diindium triselenide (In<sub>2</sub>Se<sub>3</sub>) (space group P-3m1, No. 164)
functional: r2SCAN+rVV10
rate of change of the band gap with pressure: -164 meV/GPa
theoretical band-gap deformation potential dE_g/d ln V: 4.92 eV
theoretical volume deformation potential of the minimum direct band gap: 0.73 eV
bulk modulus under hydrostatic loading: 29.9 GPa
measured: In2Se3 (beta' (monoclinic, layered), C2/m): bulk modulus = 41.7 GPa (powder, synchrotron XRD in diamond anvil cell)

CsAgSnF<sub>6</sub> (space group P312, No. 149)
functional: r2SCAN meta-GGA
rate of change of the band gap with pressure: -40.4 meV/GPa
theoretical band-gap deformation potential dE_g/d ln V: 0.81 eV
theoretical volume deformation potential of the minimum direct band gap: 0.78 eV
bulk modulus under hydrostatic loading: 20.1 GPa

Er2Cu(SO4)2(TeO3)2 (space group P-1)
functional: r2SCAN meta-GGA
remark: 4f levels left out; 4f moments left out
rate of change of the band gap with pressure: 35.8 meV/GPa
theoretical band-gap deformation potential dE_g/d ln V: -2.17 eV
theoretical volume deformation potential of the minimum direct band gap: -2.07 eV
slope of ln(magnetic moment) vs. ln(volume): -0.09
bulk modulus under hydrostatic loading: 60.7 GPa

Ca2VO3(AsO4) (space group Cm)
functional: r2SCAN meta-GGA
rate of change of the band gap with pressure: 17.4 meV/GPa
theoretical band-gap deformation potential dE_g/d ln V: -1.42 eV
theoretical volume deformation potential of the minimum direct band gap: -1.57 eV
bulk modulus under hydrostatic loading: 81.8 GPa

Ag<sub>2</sub>HgGeTe<sub>4</sub> (space group I-4, No. 82)
functional: r2SCAN+rVV10
rate of change of the band gap with pressure: 46.8 meV/GPa
theoretical band-gap deformation potential dE_g/d ln V: -2.17 eV
theoretical volume deformation potential of the minimum direct band gap: -2.17 eV
bulk modulus under hydrostatic loading: 46.3 GPa

ordered Mg<sub>0.5</sub>Zn<sub>0.5</sub>Se (space group Pmc2<sub>1</sub>, No. 26)
functional: r2SCAN+rVV10
rate of change of the band gap with pressure: 68.2 meV/GPa
theoretical band-gap deformation potential dE_g/d ln V: -3.97 eV
theoretical volume deformation potential of the minimum direct band gap: -3.97 eV
bulk modulus under hydrostatic loading: 58.2 GPa

Ca<sub>2</sub>In<sub>2</sub>S<sub>5</sub> (space group P-3m1, No. 164)
functional: r2SCAN+rVV10
rate of change of the band gap with pressure: 56.0 meV/GPa
theoretical band-gap deformation potential dE_g/d ln V: -2.32 eV
theoretical volume deformation potential of the minimum direct band gap: -2.32 eV
bulk modulus under hydrostatic loading: 41.4 GPa

GeVTe<sub>4</sub> (space group Cmc2<sub>1</sub>, No. 36)
functional: r2SCAN+rVV10
rate of change of the band gap with pressure: 10.7 meV/GPa
theoretical band-gap deformation potential dE_g/d ln V: -0.26 eV
theoretical volume deformation potential of the minimum direct band gap: -0.28 eV
slope of ln(magnetic moment) vs. ln(volume): 0.69
bulk modulus under hydrostatic loading: 24.5 GPa